P2TeO7 (space group Cc, monoclinic), gap: HSE06 by the Bethe-Salpeter equation (on r2SCAN's bands) → BSE-calculated electron–hole binding energy of the lowest-lying spin-singlet exciton 1.033 eV, splitting between the lowest singlet and the lowest bright exciton 0.000 meV, first bright exciton's total oscillator strength 0.43 per nm³, f_osc (first bright exciton, optimal polarization) 1.3 per nm³, E(S1) − E(T1) 1024.4 meV
HfF2 (space group I4/mmm, tetragonal) by DFT (PBEsol) → density 9.822 g/cm³, ⟨dNN⟩ 2.297 Å, unit-cell edge length a 3.947 Å, c 4.699 Å, mean distance d_avg of the 6 nearest atoms from the F site 2.314 Å
RhCaH3 (space group Pm-3m, cubic) by r2SCAN meta-GGA → calculated band gap Eg 0.0 eV
W2HgCl6 (space group Fm-3m, cubic) by r2SCAN+rVV10 → mean atomic volume 25 Å3/atom
Heusler SnNi2Li by DFT (PBEsol) → unit-cell edge length a 5.919 Å, density 7.785 g/cm³, ⟨dNN⟩ 2.563 Å [experimental value: a = 5.963 Å (diffraction)]
Al3SiCN3 (space group Pmn21, orthorhombic) by HSE06 hybrid DFT → calculated min. direct gap 4.76 eV
GeSb2Se2Te2 (space group R3m), +2% uniaxial strain along [11-20], other dimensions held by vdW-DF-cx (remark: doubtful: the gap is so narrow that the bands may be crossed or inverted) → calculated Eg (direct) 0.162 eV
scheelite-type calcium wolframate by r2SCAN meta-GGA → r2SCAN-calculated ε_inf 3.61 [experimental value: electronic permittivity 3.75 (scheelite, along c)]
ilmenite NaBiO3 (space group R-3) by DFT (PBE) (remark: doubtful) → direction-averaged hole mass mh (harmonic mean) 6.012 mₑ
Pt2MgLi (space group Fm-3m, cubic) by r2SCAN meta-GGA → density 12.41 g/cm³, energy relative to competing phases 48 meV per atom, cohesion energy 4.39 eV/atom, DOS at EF 0.25 per eV per atom
K4Au2O (space group I4/mmm) by r2SCAN, at 300 K with vibrations → equilibrium volume at 300 K (r2SCAN + phonons) 32.89 Å3/atom
PtRuZrSi2 (space group I-4m2, tetragonal) by DFT (PBEsol) → mean atomic volume 15 Å3/atom
Ba3Ge4C2 (space group Ibam, orthorhombic) by HSE06 hybrid DFT → calculated min. direct gap 0.70 eV
orthorhombic NaClO4 (space group Cmcm) by r2SCAN0 → ΔHf -0.6 eV/atom [experimental value: formation enthalpy -383.3 kJ/mol (298 K)]
MgSc2As2 (space group P4/mbm, tetragonal) by r2SCAN meta-GGA → mean atomic volume 19 Å3/atom
MoTiTa (space group P3m1, trigonal) by EAM (force field) (remark: without LO-TO splitting) → top zone-centre optical mode 264 cm^-1
In4Au2Np2Y3 (space group Pbam, orthorhombic) by DFT (PBEsol) → net spin moment 0.0 μ_B/atom
paraguanajuatite (dibismuth triselenide) by HSE06+D4 → calculated largest spacing between adjacent energy levels near the Fermi level 0.571 eV, calculated ε(lowest unoccupied) − ε(highest occupied) 0.571 eV [experimental value: band gap 0.27 eV (tetradymite, 298 K)]
In3SeBr3 (space group P21) by r2SCAN+rVV10 → ΔHf -0.7 eV/atom
AlPt2Sc (space group Pmma, orthorhombic) by r2SCAN meta-GGA → net spin moment 0.0 μ_B/atom
NaNO2 (space group Imm2), +0.75% shear strain between [010] and [100] by DFT (PBEsol) → bulk modulus B 27 GPa [experimental value: unstrained NaNO2 (Imm2): bulk modulus 21.9 GPa (single crystal, X-ray diffraction in a diamond anvil cell)]
S2O2Cl6 (space group P21/c, monoclinic) by r2SCAN+D4 → net spin moment 0.0 μ_B/atom
SiH2Cl(NMe2), 150 °C by B3LYP-D3(BJ) → surface reaction energy on oxide -0.54 eV
SrCs2P6 (space group P6/m, hexagonal) by an optimally tuned hybrid (PBE-based, with a spin-orbit correction) → calculated optimally tuned hybrid-functional separation between the lowest direct gap and the fundamental gap 0.00 eV